DFT results

Bi2B2O3Te3 in P-1, No. 2 by r²SCAN+rVV10 -> density 6.35 g/cm³, cohesive energy 4.77 eV/atom
Pd2B in P-3m1, No. 164 by r²SCAN -> share of sunlight that a flat surface absorbs 38 %, plasmonic quality −ε1/ε2 at 633 nm 0.00, reflectance at 633 nm 46 %, transmittance of daylight through a film 10 nm thick 36 %
γ-titanium aluminide, P = 10 GPa by GGA-PBEsol -> lowest optical phonon at the zone centre (negative if imaginary) 298.2 cm⁻¹, resistivity from phonons at 300 K (in the basal plane) 14.56 μΩ cm, resistivity from phonons at 300 K (along c) 27.26 μΩ cm, electron-phonon coupling constant λ 0.437, electrons' mean free path at 300 K 5.526 nm; vs lab value: TiAl (phase not stated) at ambient pressure: resistivity 48.5 μΩ cm (fused sample)
TiHfCN in Cm by r²SCAN -> volume 11.0 Å³ per atom
NaCu2NbS4 in P-42m by r²SCAN+rVV10 -> density 3.04 g/cm³, energy above competing phases 37 meV/atom, cohesive energy 4.42 eV/atom
FeRhAs in Pnma, No. 62 by GGA-PBE -> density 9.13 g/cm³, energy above competing phases 144 meV/atom, cohesive energy 4.71 eV/atom, states at Fermi level 0.51 per eV per atom
ullmannite-type PdSbS in P213 by r²SCAN -> share of sunlight that a flat surface absorbs 51 %, transmittance of daylight through a film 200 nm thick 0.0 %
LuZrCo2Si6 in Amm2, No. 38 by r²SCAN -> density 6.04 g/cm³, energy above competing phases 9 meV/atom, cohesive energy 5.35 eV/atom, states at Fermi level 0.34 per eV per atom
zinc tin nitride in Pmc21, No. 26 by HSE -> computed least direct gap 1.30 eV
YGaN2 in R-3m by GGA-PBEsol -> static dielectric constant 51.1
RbTaSe3 in P63mc, No. 186 by r²SCAN+rVV10 -> formation energy -1.12 eV per atom
Zr3ScN4 in Pm-3m, No. 221 by GGA-PBEsol -> density 6.679 g/cm³, mean distance to the nearest neighbour 2.266 Å, lattice constant a 4.533 Å, mean distance from Zr to its 6 nearest neighbours 2.266 Å, mean distance from Sc to its 6 nearest neighbours 2.266 Å
zinc-doped GaAs with a dopant concentration of 10^19.12 cm⁻³, grown at 1000 °C and anion share 0.48 by r²SCAN (remark: in holes, at the solubility limit) -> log10 of the doping limit per cm³ 20.74
NaLiPtBi in F-43m, No. 216 by r²SCAN -> density 9.46 g/cm³, cohesive energy 3.07 eV/atom, states at Fermi level 0.339 per eV per atom
1T-Sc2CCl2 by diffusion Monte Carlo on cohesion (with LDA's fixed nodes) -> cohesive energy by diffusion Monte Carlo 5.40 eV per atom
bismuth-I, P = 1 GPa by PET-OMAD-S (machine-learned potential) (remark: without LO-TO splitting) -> highest zone-center phonon 88 cm⁻¹; vs lab value: Bi (A7, R-3m) at ambient pressure: highest zone-centre phonon 2.9 THz (A1g mode, pump-probe coherent phonon)
ErRhAl in Pnma, No. 62 by GGA-PBE -> density 8.71 g/cm³, energy above competing phases -82 meV/atom, states at Fermi level 0.58 per eV per atom
Sr2EuI4Cl2 in C2/c, No. 15 by GGA-PBE -> volume 49.0 Å³ per atom
MnPd2 in Pnma, No. 62 by r²SCAN -> magnetic moment 0.00 μB per atom
YCo13 in Fm-3c, No. 226, double counting: fixed, kelvin: 1200 by PBEsol+DMFT at 1200 K with a fixed double counting, paramagnetic -> paramagnet's gap by DMFT 0.0 eV, mass enhancement by DMFT 1.9, electronic heat capacity coefficient γ by DMFT, per formula unit 192.5 mJ/(mol K²), paramagnet's largest lasting local moment along one axis by DMFT 0.9 μB, largest instantaneous local moment along one axis by DMFT 1.61 μB
Mg3W2B10 in Cmmm, No. 65 by GGA-PBE -> formation energy -0.21 eV per atom
V2CP MAX phase by GGA-PBE -> magnetic moment 0.00 μB per atom
Mg2Sb in Fm-3m, No. 225 by GGA-PBEsol -> lowest optical phonon at the zone centre (negative if imaginary) 167.4 cm⁻¹
Y2Co15Ni2 in C2/m, No. 12 by r²SCAN -> density 8.21 g/cm³, energy above competing phases 1 meV/atom, cohesive energy 4.75 eV/atom, states at Fermi level 0.77 per eV per atom
magnesium fluoride in Pbcn, No. 60 by r²SCAN, of the electrons alone, at long wavelengths -> refractive index 1.402, birefringence 0.010; vs lab value: MgF2 (P42/mnm): refractive index 1.38 (approximate), size of the birefringence 0.012 (single crystal, at 589.3 nm)
BiSbSeS2 in R3m by r²SCAN+rVV10 -> volume 26.2 Å³ per atom
cubic perovskite CsHgF3 in Pm-3m, No. 221, P = 2.5 GPa by r²SCAN -> volume 18.7 Å³ per atom; vs lab value: CsHgF3 (Pm-3m) at ambient pressure: volume 19.09 Å³/atom (diffraction)
thortveitite-type Mg2As2O7 in C2/m by HSE -> magnetic moment 0.00 μB per atom
ZrTaNb4N6 in C2/m, No. 12, P = 7.5 GPa by r²SCAN -> volume 10.7 Å³ per atom
RaTiO3 in R3m by r²SCANh -> computed least direct gap 4.51 eV, density 7.75 g/cm³, energy above competing phases -14 meV/atom
AuCu3-type ThSn3 by GGA-PBEsol -> magnetic moment 0.00 μB per atom
hexagonal close-packed rhenium, (10-10) biaxial strain, ε = -1.5% by PET-MAD-S 1.6 (machine-learned potential) (remark: without LO-TO splitting) -> highest zone-center phonon 127 cm⁻¹